Within DFT-r2SCAN, F₉K₅O₄U₂ (C2/c) is found to have an energy above hull (E_hull) of 0.0 meV per atom, a cohesive energy (E_coh) of 5.06 eV/atom, a density ρ of 4.43 g cm⁻³ and a spin-orbit-corrected formation energy per atom of -3.355 eV/atom. In the lab, F9K5O4U2 (phase not stated) shows a density of 4.379 g/cm³ (293 K, triclinic). Within r2SCAN+rVV10 shifted to the HSE06 gap, C₂H₄AgN₃S₂ (P2₁/c) is found to have a n(589 nm) at 34° from c of 1.95, a principal refractive index at 589 nm (55° from a) of 2.07 and a n_b(589 nm) of 2.10. C₃₀H₃₆Cl₄Mn₂N₆ (P1̄) was studied in r2SCAN+rVV10, where its magnetic moment per atom equals 0.06 μB per atom. GaIn₃P₂Sb₂ (Pmm2) was studied in DFT-r2SCAN (remark: doubtful: the gap is so narrow that the bands may be crossed or inverted), where its calculated min. direct gap equals 0.079 eV. antifluorite Li₂Te (Fm3̄m) was studied in DFT-r2SCAN, where its cell volume per atom equals 23.0 A^3/atom. In the lab, it shows a volume of 22.93 Å³/atom (diffraction). scandium hafnium nitride (ScHfN₂) (R3̄m) was studied in DFT-r2SCAN, where its formation energy from the elements equals -2.13 eV/atom. Zr₅Co₄Ni intermetallic (P4/mmm) was studied in DFT-r2SCAN, where its plasma frequency ω_p equals 3.86 eV, its rms Fermi velocity ⟨v_F²⟩^(1/2) equals 3.62 ×10⁵ m/s, its ρ_0 × λ equals 13.3 ×10⁻¹⁶ Ω m², its min. plasma freq. equals 2.19 eV, its largest intraband plasma frequency equals 4.46 eV and its resistivity–mean free path product along the best axis equals 9.87 ×10⁻¹⁶ Ω m². Within DD-RSH-CAM, the Hᵢ defect in barium zirconium nitride (BaZrN₂) (P4/nmm) is found to have a transition level (-/+) above E_v of 2.21 eV and a transition level (-/+) below E_c of 0.17 eV. strontium palladium arsenide (SrPd₂As) (Pnma) was studied in DFT-r2SCAN, where its ρλ along the worst axis equals 65.1 ×10⁻¹⁶ Ω m². sodium zinc tin telluride (Na₂ZnSnTe₄) (I4̄) was studied in DFT-HSE06, where its calculated min. direct gap equals 2.017 eV and its harmonic average of the effective mass of holes over crystal directions equals 0.449 m_0. The v_Sr defect in strontium aluminum oxide (Sr₂Al₆O₁₁) (Pnnm) (4g (0.04, 0.15, 0)) was studied in r2SCAN with HSE06 band edges (remark: further charges may be stable), where its unpaired electron count at charge -1 equals 1 and its unpaired electron count at charge -2 equals 0.00. SrAgGa intermetallic (C2/m) was studied in DFT-r2SCAN, where its absorption cross section per particle volume (C_abs/V) for a small sphere immersed in water, 400 to 700 nm equals 25 μm²/μm³ and its absorption cross section per particle volume (C_abs/V) for a small sphere immersed in water, 700 to 1350 nm equals 4.8 μm²/μm³. Within DFT-r2SCAN, BaCuFO₄P (P2₁2₁2₁) is found to have a density of states effective mass for electrons of 15 m_0, a conduction band effective density of states N_c at 300 K of 1.4e+21 cm^-3, a ΔE to next CB (same spin) of 0.00 eV, an energy separation to the opposite-spin conduction band minimum of 3.46 eV, an effective hole mass of 2.9 m_0 and a m*_DOS,h of 7.4 m_0. Within r2SCAN+rVV10 with HSE06 band edges, the Seᵢ defect in thallium hafnium selenide (Tl₂HfSe₃) (P2₁/m) (in the growth limit that most favours this defect) (remark: further charges may be stable) is found to have a defect formation enthalpy with the Fermi energy at midgap of 1.27 eV. Mg2PdIn (P4/mmm) was studied in DFT-r2SCAN, where its nearest-neighbour Mg–Pd distance equals 2.73 angstrom and its nearest-neighbour Mg–In distance equals 3.15 angstrom. Within DFT-r2SCAN, silver fluoride (Ag₂F₃) (C2/c) is found to have an elastic stiffness C46 of -1.8 GPa. Within DFT-r2SCAN, Hf₂FeIr₉ intermetallic (P4/mmm) is found to have a magnitude of the Fe spin magnetic moment with spin-orbit coupling of 3.25 μB and a net spin moment μ_S from a spin-orbit calculation of 3.14 μB per formula unit. Within optB88-vdW, Br₂I₄NaRb₂Rh (C2/m) (remark: doubtful) is found to have a harmonic average of the effective mass of holes over crystal directions of 2.194 m_0. Within DFT-r2SCAN, calcium palladium silicide (Ca₂Pd₄Si₃) (Cmce) is found to have an electric field gradient V_zz at Ca of 0.76 ×10²¹ V/m², a η_Q(Ca) of 0.15, a magnitude of the Ca quadrupole coupling constant of 0.747 MHz and a maximum calcium nuclear quadrupole resonance (NQR) frequency of 0.160 MHz. Within r2SCAN+DMFT at 600 K with a fixed double counting, B₂Co₅GeLi₂ (P4/mbm) (double counting: fixed, bands: r2scan, kelvin: 600) is found to have a magnetic-ion character at the poorer band edge in DMFT, set to 0 if gapless or if a wide band determines the gap of 0.00 %. nickel indium antimonide (NiInSb) (F4̄3m) was studied in DFT (LDA), where its density ρ equals 8.54 g cm⁻³, its decomposition energy ΔE_d (compound minus competing phases) equals 37 meV per atom and its electronic density of states at the Fermi level N(E_F) equals 0.35 per eV per atom. C10H14AuF3N5O2P (P-1) was studied in r2SCAN+rVV10, where its cell volume per atom equals 10.3 A^3/atom. Within r2SCAN with spin–orbit coupling, gray tin (Sn) (remark: The undoped crystal's own electrons and holes change the coefficient by 10 μV/K or more up to 10¹⁹ per cm³ at 300 K, up to 10²⁰ at 600 K and up to 10²⁰ at 900 K, and the second set's often at heavier doping and lower temperature too. Those values, of which some even have their sign reversed, hang on the overlap, and on giving electrons and holes the same relaxation time. r2SCAN can close a real gap. HSE06 gives these bands no gap) is found to have an undoped Seebeck coefficient at 300 K of -67 uV/K, an undoped Seebeck coefficient at 600 K of -87 uV/K and an undoped Seebeck coefficient at 900 K of -93 uV/K. CrS₆Sb₂ (C2/m) (300 K) was studied in r2SCAN+rVV10 (remark: metallic, and in good metals electrons carry most of the heat; the lattice part leaves out scattering by electrons, so may be too high), where its κ_L ∥ a (within one 100 nm grain) equals 2.5 W/m·K, its intragranular κ_lat along the b axis (grain size 100 nm) equals 7.0 W/m·K and its lattice thermal conductivity along the c axis within a single 100 nm grain equals 2.1 W/m·K. The (1 0 2) facet of YScIr₂ intermetallic (P4/mmm) (terminated by Ir over YSc) was studied in DFT-r2SCAN, where its shift of the outer Ir atoms toward the vacuum, relative to the slab midplane equals -0.20 angstrom. 50SiO₂·22GeO₂·22TiO₂·6BaO glass was studied in r2SCAN with HSE06's shift (remark: a learned potential made the glass), where its calculated optical band gap E_g from the Tauc plot equals 4.875 eV and its refractive index at 633 nm equals 1.676. Within DFT-r2SCAN, Ca₃O₁₄Si₄Sn₂ (C2/c) is found to have an average Bader charge of Ca of 1.66 e, an average Bader charge of Sn of 2.01 e, an average Bader charge of Si of 3.31 e and an average Bader charge of O of -1.59 e. Within DFT-r2SCAN, C₂MgO₆Rb₂ (R3̄m) is found to have a cell volume per atom of 13.1 A^3/atom. Within DFT-r2SCAN, orthorhombic Lu₂Mo₃O₁₂ is found to have an energy above hull (E_hull) of 0.0 meV per atom, a cohesive energy (E_coh) of 6.21 eV/atom and a density ρ of 4.06 g cm⁻³. Within DFT-HSE06, the In_Cd defect in Cd₂HgSSe₂ (Cmc2₁) is found to have a donor level (0/+) above E_v of 1.20 eV and a donor level (0/+) below E_c of 0.00 eV. Within DFT-r2SCAN, gamma-BiB3O6 (P21/c) is found to have an energy above hull (E_hull) of 0.0 meV per atom, a cohesive energy (E_coh) of 6.09 eV/atom, a density ρ of 6.17 g cm⁻³ and a spin-orbit-corrected formation energy per atom of -2.252 eV/atom. Experiment gives BiB3O6 (C2) a density of 4.9 g/cm³. Within DFT-r2SCAN, yttrium hafnium nickel phosphide (YHfNi₂P₂) (P6₃/mmc) (remark: metallic, and in good metals electrons carry most of the heat) is found to have a K/G of 1.74, a longitudinal sound velocity of 5.97 km/s, a transverse speed of sound of 3.40 km/s, a v_m of 3.78 km/s, a T_Debye of 451 K and a minimum lattice thermal conductivity of 1.1 W/m·K.